r2SCAN predicts that InSe-based alloy (GaSe fraction: 20%, dopant: Cd, doping level: 10^17/cm³, growth temp.: 325 °C, anion share: 1) (remark: an upper limit) has a log10(compensating charge concentration [cm^-3]) of 12.
B3PW91 gives rhombohedral germanium telluride a calculated direct gap Eg,dir of 1.422 eV.
r2SCAN+D4 gives TiSbI3Cl4 (P-3) an average volume per atom of 37.1 Å³/atom.
PET-OMAD-S (machine-learned potential) predicts that Ag3Pd (Pm-3m) has a bulk modulus K of 130 GPa.
r2SCAN gives Mn2RhH (I-4m2) a spin polarisation P of the electric current of 0.0 %, an ωp,min over all directions of 1.40 eV, a largest principal value of the plasma frequency tensor of 3.01 eV, a product of bulk resistivity and electron mean free path of 26.1 10⁻¹⁶ Ω m², a ρ0λ along the optimal transport axis of 19.6 10⁻¹⁶ Ω m² and a (ρλ)_max (worst axis) of 77.2 10⁻¹⁶ Ω m².
SCAN predicts that Ru2TiAl (P4/mmm) has a N(E) within ~0.4 eV of EF of 0.556 states/eV per atom.
r2SCAN+rVV10 gives BaGaAlTe4 (P4/nbm) a density ρ of 5.08 g cm⁻³, an energy relative to competing phases of 0 meV per atom and a cohesion energy of 3.71 eV/atom.
PW91 gives ordered K0.25Na0.75Br (Pm-3m) a calculated band gap of 4.06 eV.
HSE06 gives LiFeSe2 (I-42d) a maximum magnetic moment on an individual atom of 3.76 μB, a magnetization of 0.00 T and a magnetic energy difference ΔE = E_other − EFM (lowest-energy other order) of -315 meV per magnetic atom.
PBEsol predicts that hcp Hf (P63/mmc) (at 2 GPa) has a lowest ω_opt(Γ) (< 0 if imaginary) of 77.60 cm^-1, a ρph(300 K) in the ab plane of 30.27 micro-ohm cm, a phonon-limited resistivity along the c axis at 300 K of 27.14 micro-ohm cm, an electron-phonon coupling strength λ of 0.412 and a mean free path of electrons at 300 K of 5.148 nm. Measurements on Hf (P63/mmc) at ambient pressure find an electron–phonon coupling constant of 0.34 (empirical, from tunnelling, Tc and specific heat). Measurements on Hf (hexagonal, P63/mmc) at ambient pressure find a resistivity of 32 μΩ cm (single crystal, in the basal plane, 273 K) and a resistivity of 32.7 μΩ cm (single crystal, along c, 273 K).
r2SCAN, with polar phonons by Feynman's polaron gives ilmenite-type sodium bismuthate an electron large-polaron effective mass of 0.514 m_e.
PBEsol+D3(BJ) predicts that CaMgS2 (P4/mmm) has an average volume per atom of 19.5 Å³/atom.
PBEsol with the coupling to phonons predicts that HfBi2 (I4/mcm) has an electronic specific heat coefficient γ of 2.52 mJ/(mol K²).
r2SCAN predicts that NiAuIn2 (P-3m1) has a shear modulus G of 26.9 GPa and a modulus of elasticity of 74 GPa.
PET-OMat-S (machine-learned potential) predicts that LiNbF3 (P63/mmc) (remark: without LO-TO splitting) has a highest phonon wavenumber at q = 0 (without LO–TO splitting) of 578 cm^-1.
r2SCAN gives CaWO4 (calcium tungstate) (Cmcm) an E_f of -2.80 eV/atom. When CaWO4 (I41/a) is measured, the formation enthalpy is -392.5 kcal/mol (298 K).
r2SCAN predicts that ordered NiGe0.5Si0.5 (Pmm2) has an average volume per atom of 12.1 Å³/atom.
r2SCAN+U gives NaLaNiRuO6 (P2_1) an E_f of -1.98 eV/atom.
HSE06 gives K2Ti2O5 (C2/m) a calculated lowest direct bandgap of 5.06 eV.
the study of doping limits (r2SCAN+rVV10, against HSE06's band edges) gives KYTe2 (R-3m) a p-type doping limit above the VBM of -0.35 eV and a depth of the n-type pinning level below the bottom of the conduction band of -0.75 eV.
PBE gives HfZr2Ta3N6 (Pmm2) an E_f of -1.27 eV/atom.
PBEsol on HSE06 bands+SOC predicts that zinc-blende CdTe (F-43m) (-2.4% biaxial strain in the (001) plane) has a 300 K electron mobility averaged over x, y and z of 1338 cm²/(V s), an electron mobility (strain-plane average, 300 K) of 1345 cm²/(V s), a mobility of electrons along the normal to the strained plane at T = 300 K of 1324 cm²/(V s), a μh (300 K, directional average) of 180.2 cm²/(V s), a 300 K average hole mobility in the plane of the applied strain of 206.1 cm²/(V s) and an out-of-plane hole mobility at 300 K (normal to the strain plane) of 128.6 cm²/(V s). When CdTe (F-43m) is measured, the hole mobility is 100 cm²/(V s) (300 K, undoped). When unstrained CdTe (zincblende, F-43m) is measured, the electron mobility is 1000 cm²/(V s) (300 K).
r2SCAN gives Mn2TiBr7 (Cm) (remark: the magnetic order is undecided) a maximum magnetic moment on an individual atom of 4.47 μB, a magnetization of 0.00 T and a magnetic energy difference ΔE = E_other − EFM (lowest-energy other order) of -3 meV per magnetic atom.
PBEsol predicts that fcc ruthenium has an average volume per atom of 13.4 Å³/atom. Measurements on Ru (P63/mmc) find a volume of 13.57 Å³/atom (diffraction).